{"formula": "KNaAl2As2O9 (Pnma, 60 atoms per cell, diffraction)", "source": "lab-measured", "unit cell volume [Å³]": 774.1}
{"formula": "PdTi2 (C11b, I4/mmm, Z = 2)", "source": "lab-measured", "unit cell volume [Å³]": 95.86}
{"formula": "Co3B2O6 (Pnnm, 22 atoms per cell, diffraction)", "source": "lab-measured", "unit cell volume [Å³]": 208.7}
{"formula": "Ba3Si4Ta6O26 (P-62m, 39 atoms per cell, single crystal, single-crystal X-ray diffraction)", "source": "lab-measured", "unit cell volume [Å³]": 545.2}
{"formula": "LuNiSb (F-43m, 12 atoms per cell, 295 K, powder X-ray diffraction)", "source": "lab-measured", "unit cell volume [Å³]": 241.3}
{"formula": "Ru (hcp, P63/mmc, 2 atoms per cell)", "source": "lab-measured", "unit cell volume [Å³]": 26.95}
{"formula": "YbSbAu (P63mc, Z = 2, diffraction)", "source": "lab-measured", "unit cell volume [Å³]": 137.2}
{"formula": "TiCr2 (β, C14, MgZn2 type, P63/mmc, 12 atoms per cell)", "source": "lab-measured", "unit cell volume [Å³]": 167.6}